brownmillerite Sr2In2O5 in Ima2, Sr on In's site, site 4b at 0.25 0.56 0.03, in the growth that favours it most by r²SCAN with HSE06 band edges (remark: further charges may be stable) → E$_{form}$ (E$_F$ at midgap) 0.75 eV
V$_{12}$FePt$_3$ in Pmmm, #47 by r²SCAN → electronic density of states N(E$_F$) with SO coupling 0.86 per eV per atom, atomisation energy per atom including spin-orbit effects 5.13 eV atom⁻¹
Sc2Rh5GaB2 in P4/mbm by r²SCAN → magnitude of C$_Q$(Ga) 22.3 MHz, frequency of the uppermost Ga NQR line 11.1 MHz, electric field gradient V$_{zz}$ at B -0.34 ×10²¹ V/m², B-site field-gradient asymmetry parameter 0.76, magnitude of C$_Q$(B) 0.335 MHz, frequency of the uppermost B NQR line 0.183 MHz
Co2Te2BrCl in Pmm2 by r²SCAN+rVV10 → ρ × λ (worst axis) 788 ×10⁻¹⁶ Ω m²
Li$_2$LaAlO$_4$ in P3$_1$21, #152 by an estimate of Ce³⁺'s light (r²SCAN+U ΔSCF and a learned potential's force constants, scaled to measurement) → estimated Ce³⁺ 5d→4f emission energy 2.71 eV
calcium hypophosphite (Ca(H$_2$PO$_2$)$_2$) in C2/c, #15 by r²SCAN+rVV10 → average vibrational frequency of the calcium atoms 229 cm^-1, average vibrational frequency of the hydrogen atoms 1391 cm^-1, average vibrational frequency of the phosphorus atoms 493 cm^-1, average vibrational frequency of the oxygen atoms 447 cm^-1
Rb$_2$CaCl$_2$I$_2$ in I4/mmm, #139, under 6 GPa by GGA-PBEsol → lowest q = 0 optical phonon frequency ν$_{opt}$ (minus sign if imaginary) 39.35 cm^-1, ε$_∞$ (isotropic average) 3.518, directionally averaged long-wavelength refractive index 1.876, birefringence n$_∥$ − n$_⊥$ relative to the optic axis 0.061
ThCr2Si2-type PrCo₂Si₂ by r²SCAN (remark: 4f moments left out) → volume scaling exponent of the magnetic moment 3.79, modulus of hydrostatic compression 122 GPa
TiSe2 in R-3m by rev-vdW-DF2 → DOS within ~0.2 eV of E$_F$ 0.317 states/eV per atom, mean Fermi speed 3.696 10⁵ m/s
Mo$_2$SiO$_7$ in P4/mbm, #127 by r²SCAN+rVV10 → formation enthalpy -2.1 eV atom⁻¹
Hf3Cu in P4/mmm, on the lattice of Hf3Pd by PET-OMat-S (machine-learned potential) (remark: without LO-TO splitting) → ω$_{max}$(Γ) 144 cm^-1
PuGa$_3$ in Pm$\bar{3}$m, #221 by LDA → DOS within ~0.4 eV of E$_F$ 1.070 states/eV per atom
MnRh2In in P4/mmm, -1% biaxial strain in the (001) plane by optB86b-vdW → mean atomic volume 15 Å3/atom
BaCaMgAs$_2$ in Cmc2$_1$, #36, electrons by HSE06 + SOC → maximum PF/τ at 300 K 4.0 ×10¹⁰ W/(m K² s), maximum PF/τ at 600 K 13 ×10¹⁰ W/(m K² s), maximum PF/τ at 900 K 27 ×10¹⁰ W/(m K² s)
wolframite-type manganese tungstate by HSE → calculated band-gap energy 3.2 eV
Li$_2$Zn$_3$S$_4$ in P$\bar{4}$2m, #111 by HSE → calculated min. direct gap 3.54 eV
In7GaSe8 in Cm, sheet, 2 layers by r²SCAN+D3(BJ) → m$_e$* 0.17 m0
Zr2Ni on CdZnTe2(001) by r²SCAN with HSE06 band edges (remark: this method failed its lab check) → electron injection barrier 0.71 eV, hole injection barrier 0.77 eV
BaS(100) on BaO(100) by r²SCAN+rVV10 with HSE06 band edges → band offset VBM(BaS) − VBM(BaO) 0.0564 eV, band offset CBM(BaS) − CBM(BaO) -0.105 eV
SrYZn2 in P4/mmm by r²SCAN → Sr 4d partial density of states at the Fermi level per eV per Sr atom 0.66, Y 4d partial density of states at the Fermi level per eV per Y atom 1.15, Zn 3d partial density of states at the Fermi level per eV per Zn atom 0.010
Ba$_2$AuAl$_7$ in P4mm, #99 by r²SCAN → R(450 nm) 57 %, R(550 nm) 58 %, R(633 nm) 58 %, R(650 nm) 57 %
rock-salt NbN(100) grown on YMg(100) by r²SCAN+rVV10 → interfacial work of separation 2.15 J m-2, smallest cross-interface atomic separation 2.26 Å, contact potential V$_c$ 0.323 eV
C$_7$H$_8$N$_2$S in P2$_1$/c, #14 by r²SCAN+rVV10 → formation energy relative to the convex hull 216 meV atom⁻¹, cohesive energy of the solid 4.75 eV atom⁻¹, ρ$_{calc}$ 1.49 g/cm3
Sn2PtS6, sheet by HSE → calculated direct gap E$_g$,dir 2.858 eV